First-principles data

| crystal | space group | system | method | calculated E<sub>gap</sub> [eV] | experimental value |
|---|---|---|---|---|---|
| ScNiSb | No. 216 | on the lattice of ScPdSb | LDA (VWN) | 0.24 | unstrained ScNiSb (F-43m): band gap 0.38 eV (Arrhenius fit of resistivity) |
| wurtzite SiGe | P63mc | - | HSE06 | 1.02 | Si0.5Ge0.5 (alloy, amorphous): optical gap 1.43 eV (film, hydrogenated a-Si,Ge:H, about 50 at.% Ge, magnetron sputtered, Tauc plot) |
| MgZn<sub>2</sub>(CO<sub>3</sub>)<sub>3</sub> | No. 15 | - | an optimally tuned hybrid with spin-orbit coupling | 8.06 | - |
| rock-salt NaBr | Fm-3m | +2% uniaxial strain along [001], other dimensions held | PBEsol | 4.01 | unstrained NaBr (rock-salt, Fm-3m): band gap 7.5 eV (approximate) |
| LiAgGe | P63mc | on the lattice of LiGaGe | LDA | 0.00 | - |
| NaLaS<sub>4</sub> | No. 5 | - | HSE06 | 2.47 | - |
| SrBeSi2 | Cmcm | - | vdW-DF-cx | 0.00 | - |
| wurtzite AlN | P63mc | - | GW (G0W0 from PBE) | 5.79 | band gap 6.3 eV (2H wurtzite, direct) |